{"compound": "Ba3Au4Sb4", "space_group": "C2/m", "method": "r²SCAN+rVV10", "E_above_hull [meV/atom]": 43, "cohesive energy per atom [eV atom⁻¹]": 3.85, "density of states at the Fermi energy [per eV per atom]": 0.18, "γ_band [mJ/(mol K²)]": 4.7, "theoretical density [g/cm^3]": 8.81, "DFT+SOC formation energy [eV atom⁻¹]": -0.841}
{"compound": "intermetallic ZrZn₂", "space_group": "P6/mmm, no. 191", "method": "r2SCAN", "E_above_hull [meV/atom]": 23, "cohesive energy per atom [eV atom⁻¹]": 3.23, "density of states at the Fermi energy [per eV per atom]": 0.69, "γ_band [mJ/(mol K²)]": 4.89, "theoretical density [g/cm^3]": 7.22, "experimental value": "ZrZn2 (Fd-3m): Sommerfeld coefficient 45 mJ/(mol K²) (at a low temperature, from the heat capacity, on a single crystal); ZrZn2 (cubic, Fd-3m): density 7.16 g/cm³"}